By experiment, one obtains for CrN (B1-NaCl, Fm-3m, 8 atoms per cell, bulk) a unit cell volume of 71.47 Å³. Measurements on Ti4MnBi2 (tetragonal V4SiSb2-type, I4/mcm, 28 atoms per cell, 300 K, powder X-ray diffraction) yield a unit cell volume of 549.1 Å³.